We ran PBEsol on cubic calcium difluoride (Fm-3m) (ε_biax = +1% in the (111) plane) and found that its lowest zone-center optical phonon frequency (negative if imaginary) is 240.2 cm^-1, its lattice thermal conductivity (κ_xx + κ_yy + κ_zz)/3 at 300 K is 8.264 W/(m K), its in-plane (⊥ c) lattice thermal conductivity at 300 K is 7.989 W/(m K), its κ_ph ∥ c at 300 K is 8.816 W/(m K) and its lattice thermal conductivity (κ_xx + κ_yy + κ_zz)/3 at 300 K with one isotope per element is 8.300 W/(m K). Measurements on unstrained CaF2 (Fm-3m) find a thermal conductivity of 9.7 W/(m K). Measurements on unstrained CaF2 (cubic, Fm-3m) find a thermal conductivity of 10 W/(m K). Measurements on unstrained CaF2 (fluorite, Fm-3m) find a thermal conductivity of 10 W/(m K) (273 K). When trigonal titanium disulphide (P-3m1) is calculated with PBE+D3(BJ), the lowest zone-center optical phonon frequency (negative if imaginary) is 167.2 cm^-1. When InGaSb2 (P3m1) (at 2 GPa) is calculated with LDA, the lowest zone-center optical phonon frequency (negative if imaginary) is 28.33 cm^-1. When tetragonal Ge2ZrTiO6 (P4mm) is calculated with LDA, the lowest zone-center optical phonon frequency (negative if imaginary) is -183.5 cm^-1. When layered lithium cobalt dioxide (ε_biax = -0.75% in the (0001) plane) is calculated with PBEsol, the lowest zone-center optical phonon frequency (negative if imaginary) is 253.5 cm^-1, the lattice thermal conductivity (κ_xx + κ_yy + κ_zz)/3 at 300 K is 31.66 W/(m K), the in-plane (⊥ c) lattice thermal conductivity at 300 K is 43.26 W/(m K), the κ_ph ∥ c at 300 K is 8.454 W/(m K) and the lattice thermal conductivity (κ_xx + κ_yy + κ_zz)/3 at 300 K with one isotope per element is 32.27 W/(m K). When unstrained LiCoO2 (R-3m) is measured, the thermal conductivity is 4 W/(m K) (polycrystal, 280 K, steady-state). We ran PBEsol on white tin (elemental tin) ((001)-plane biaxial strain: +2.4%, cell clamped out of plane) and found that its lowest zone-center optical phonon frequency (negative if imaginary) is 39.31 cm^-1, its phonon resistivity ρ_ph perpendicular to c at T = 300 K is 10.67 uOhm cm, its c-axis electron-phonon resistivity at 300 K is 16.24 uOhm cm, its dimensionless electron–phonon coupling λ_el-ph is 0.894 and its mean free path of electrons at 300 K is 7.429 nm. Experiment gives unstrained Sn (I41/amd) an electron–phonon coupling constant of 0.6 (by McMillan's formula). Experiment gives unstrained Sn (tetragonal, I41/amd) a resistivity of 13.3 μΩ cm (along c, 298 K). Experiment gives unstrained Sn (β, I41/amd) a resistivity of 9.9 μΩ cm (single crystal, in the basal plane, 298 K). When cubic Pb3Ba (Pm-3m) is calculated with AM05, the lowest zone-center optical phonon frequency (negative if imaginary) is -32.69 cm^-1. We ran PBEsol on wurtzite cadmium(II) telluride (P6_3mc) (at 4.5 GPa) and found that its lowest zone-center optical phonon frequency (negative if imaginary) is 15.88 cm^-1. When antifluorite Li2Te (Fm-3m) (at 4.5 GPa) is calculated with PBEsol, the lowest zone-center optical phonon frequency (negative if imaginary) is 319.2 cm^-1, the lattice thermal conductivity (κ_xx + κ_yy + κ_zz)/3 at 300 K is 14.96 W/(m K) and the lattice thermal conductivity (κ_xx + κ_yy + κ_zz)/3 at 300 K with one isotope per element is 16.62 W/(m K). We ran PBE on tetragonal AlLaSi (I4_1md) (ε_biax = -1% in the (001) plane) and found that its lowest zone-center optical phonon frequency (negative if imaginary) is 107.1 cm^-1. We ran r2SCAN on trigonal InAg (P-3m1) and found that its lowest zone-center optical phonon frequency (negative if imaginary) is 32.90 cm^-1. We ran PET-OMAD-S (machine-learned potential) on hcp Mg (P63/mmc) (+1.5% biaxial strain in the (10-10) plane) and found that its lowest zone-center optical phonon frequency (negative if imaginary) is 118.5 cm^-1.